We ran r²SCAN+rVV10 on the (110) surface of In3AsSe2S (Pmn21) (ending in S over InSe) and found that its S surface-atom displacement along the outward normal, referenced to the slab center is -0.03 Å.

We ran r²SCAN+U+rVV10 on ordered Rb₀.₅Li₀.₅MnBr₃ (C2/c, no. 15) and found that its energy above hull (E_hull) is 97 meV per atom and its ρ is 3.46 g/cc.

When Tb5CoSb2 (Pnma) is calculated with r²SCAN+rVV10, the density of states at the Fermi level is 0.40 per eV per atom.

When Ca₂CrTaO₆ (C2/m, no. 12) is calculated with r²SCAN+U shifted to the HSE06 gap, the long-wavelength refractive index is 2.07, the ion-clamped dielectric constant is 4.28, the refractive index n (λ = 589 nm) is 2.12, the static electronic birefringence is 0.019, the birefringence at 589 nm is 0.019 and the Abbe number is 32.

We ran r²SCAN+rVV10 on a cubic LaPt₂(100)/cubic CdS(100) junction (remark: this method failed a lab check: work of separation) and found that its work of separation is 1.92 J/m^2.

We ran r²SCAN with HSE06 band edges on S_{O} in CaH₂P₂O₇ (C2/c, no. 15) (Wyckoff 4e, x = 0, y = 0.53, z = 0.25) (remark: further charges may be stable) and found that its (2+/+) level relative to the valence band maximum is 0.44 eV, its (2+/+) level's depth below the conduction band minimum is 7.26 eV, its (+/0) level relative to the valence band maximum is 1.29 eV and its (+/0) level's depth below the conduction band minimum is 6.41 eV.

We ran MACE-MPA-0 (machine-learned potential) on Co₂HfSiGe (I4mm, no. 107) (superlattice with 1/1 periodicity) and found that its atomic volume is 14.0 Å^3/atom.

We ran r²SCAN + spin-orbit coupling on Ca₂Zn₂P₃ (C2/m, no. 12) (remark: The undoped crystal's own electrons and holes change the coefficient by 10 μV/K or more up to 10¹⁸ per cm³ at 600 K and up to 10¹⁹ at 900 K, and the second set's often at heavier doping and lower temperature too. Those values hang on the gap, and on giving electrons and holes the same relaxation time. r2SCAN usually makes a gap too narrow. HSE06 gives these bands a gap of 0.98 eV) and found that its intrinsic Seebeck coefficient at room temperature is 62 μV K⁻¹, its intrinsic Seebeck coefficient at 600 K is 22 μV K⁻¹ and its intrinsic Seebeck coefficient at 900 K is 21 μV K⁻¹.

When a (110)-oriented surface of ordered W₀.₅Mo₀.₅ (Cmmm, no. 65) (Mo termination above W) is calculated with r2SCAN, the electron work function is 4.07 eV.

We ran HSE06 on L21 Co₂MnGa (+2% biaxial (111) strain at constant perpendicular cell length) and found that its DOS within ~0.2 eV of EF is 0.244 states/eV per atom, its electron spin polarization in an energy window around EF is 2.21 % and its maximum spin magnetic moment on a single atom is 4.055 μB. Measurements on unstrained Co2MnGa (L21, Fm-3m) find an ordered moment of 3 μB (for Mn).

We ran r2SCAN on FeAu (P4/nmm, no. 129) and found that its largest atomic magnetic moment is 3.03 μB, its net magnetization is 1.17 T, its Fermi-level spin polarization magnitude is 61 % and its energetic preference for ferromagnetism over the lowest-lying alternative ordering is 16.3 meV per magnetic atom. In the lab, FeAu (P4/mmm) shows an ordered moment of 2.5 μB (film, for Fe).

We ran HSE06 on Ca vacancy in Ca5Ge3O11 (P-1) (site 2i at 0.0 0.03 0.24) and found that its (3+/2+) level relative to the valence band maximum is 0.17 eV, its (3+/2+) level's depth below the conduction band minimum is 5.02 eV, its (2+/+) level relative to the valence band maximum is 1.43 eV, its (2+/+) level's depth below the conduction band minimum is 3.76 eV, its (+/2−) level relative to the valence band maximum is 1.50 eV and its (+/2−) level's depth below the conduction band minimum is 3.69 eV.

We ran r2SCAN on Ba₄ZnIn₃ (P4/mmm, no. 123) and found that its imaginary part of the dielectric constant due to interband transitions at 3 eV is 3.7 and its imaginary part of the dielectric constant due to interband transitions at 5 eV is 3.4.

When SeO₂ (Cc, no. 9) is calculated with r²SCAN+rVV10 and r²SCAN, the main Raman peak position is 124 cm^-1, the strongest Raman peak area as % of total spectral area is 14, the absolute Raman scattering efficiency of the strongest line is 330 ×10⁻⁹ per cm per sr, the Raman efficiency summed over all modes is 2400 ×10⁻⁹ per cm per sr and the average electronic permittivity εel is 3.51.

When a (101̄0)-oriented surface of wurtzite AlP (P6₃mc, no. 186) (AlP termination above AlP, from the bulk band edges) is calculated with HSE06, the surface ionization energy is 6.12 eV.

When CaP₆N₁₂H₄ (Cmce, no. 64) is calculated with r2SCAN, the shear elastic modulus is 74.5 GPa, the elastic modulus is 180 GPa, the Poisson coefficient is 0.21, the ρ is 2.80 g/cc, the B is 102 GPa and the universal elastic anisotropy index is 0.22.

We ran r²SCAN+U on Li₂CoSiO₄ (Pna2₁, no. 33) and found that its atomic volume is 10.3 Å^3/atom.

When V_{Ge} (q = 0) in Mn₂Ni₃Ge (R3̄m, no. 166) (cell size N_atoms = 24) is calculated with r2SCAN, the mean outward NN displacement Δr around the defect is -0.090 Å and the maximum host-atom displacement is 0.092 Å.

When La₂NbRh₃As₄ (P4̄m2, no. 115) is calculated with r2SCAN, the resistivity–mean free path product along the worst axis is 104 ×10⁻¹⁶ Ω m² and the spin polarisation of the current is 3 %.

We ran r2SCAN on wolframite InTaO₄ and found that its enthalpy of formation is -2.63 eV/atom.

When Sc₂SeS₂ (Immm, no. 71) is calculated with r²SCAN + spin-orbit coupling, the Seebeck coefficient along a at zero doping and T = 900 K is -261 μV K⁻¹, the Sb (undoped, 900 K) is -70 μV K⁻¹ and the undoped c-axis Seebeck coefficient at 900 K is 276 μV K⁻¹.

We ran r²SCAN+rVV10 on CoPb₂I₆ (C2/m, no. 12) and found that its atomic volume is 39.2 Å^3/atom.

When C₆₁B₃₉ glass (mass density 3.122 g cm⁻³) is calculated with r²SCAN+rVV10 (remark: a learned potential made the glass; the glass is under strong stress), the specific heat capacity in the harmonic approximation at 500 K is 1.37 kJ/(kg K) and the specific heat capacity in the harmonic approximation at 600 K is 1.55 kJ/(kg K).

When antimony-121 Mössbauer spectra of C₃H₉Cl₄SSb (C2/c, no. 15) is calculated with r²SCAN+rVV10, the δ(Sb) relative to InSb is -7.78 mm/s, the quadrupole coupling eQV_zz at the Sb site is 7.69 mm/s, the EFG Vzz (Sb) is -17.5 ×10²¹ V/m² and the ηQ(Sb) is 0.22.